Simulation summary

r2SCAN run on Pd2Ir3La (#191) finished: ħω_p = 4.91 eV, √⟨v_F²⟩ = 4.57 ×10⁵ m/s, product of resistivity and mean free path = 10.2 ×10⁻¹⁶ Ω m², smallest principal plasma frequency = 4.25 eV, highest plasma frequency ω_p in any direction = 5.21 eV, resistivity–mean free path product along the best axis = 9.47 ×10⁻¹⁶ Ω m²
r²SCAN+rVV10 run on cubic RhSi(100) grown on trigonal SiO2(01-11) finished: minimum interfacial distance = 1.65 Å, potential step due to the interface dipole = -0.512 eV
r2SCAN run on LiNiPaS3 (P21/m) finished: average volume per atom = 18 Å³/atom
HSE06 run on Fe4CoZnO8 (#216) finished: theoretical energy gap = 1.9 eV [experimental value: Fe4CoZnO8 (alloy, Fd-3m): band gap = 1.31 eV (diffuse reflectance)]
r2SCAN run on MgSrC2O6 (#148), +2% biaxial strain in the (0001) plane finished: min. optical phonon freq. at Γ (imag. as negative) = 87.18 1/cm, mean electronic dielectric constant ε_∞ = 2.611, directionally averaged long-wavelength refractive index = 1.616, linear birefringence (e-ray index minus o-ray index) = -0.176
r2SCAN run on Ru3CoCe2 (#166) finished: width of the photon-energy range with hyperbolic dispersion = 0.00 eV, average interband ε₂ between 800 and 2500 nm = 69
PBEsol run on Zr2BiNaO6 (#146) finished: average volume per atom = 14 Å³/atom
r²SCAN and r²SCAN+rVV10 run on In2ZnTeSe3 (#1) (remark: signs depend on the cell's orientation) finished: 32 component of the linear electro-optic tensor r = 0.57 pm/V, 51 component of the linear electro-optic tensor r = 0.55 pm/V, 23 component of the linear electro-optic tensor r = 0.53 pm/V, 31 component of the linear electro-optic tensor r = -0.37 pm/V, 33 component of the linear electro-optic tensor r = 0.28 pm/V, 11 component of the linear electro-optic tensor r = 0.25 pm/V